Formula & Space group & System & Theory & Volume [Å³/atom] & observed \\
\hline
ordered Mg$_{0.5}$Zn$_{0.5}$O & P$\bar{4}$m2, no. 115 & (001)-plane biaxial strain: -1% & rigid-ion Morse (force field) & 11.8 & - \\
Cd3HgS2Te2 & Pmm2 & - & DFT (r2SCAN) & 30.2 & - \\
B11 Ba4 F1 O20 & Cmc2$_1$, no. 36 & - & vdW-DF-cx & 12.0 & volume 12.04 Å³/atom (296 K, diffraction) \\
cubic hafnium diphosphate & Pa$\bar{3}$, no. 205 & - & DFT (r2SCAN) & 15.0 & - \\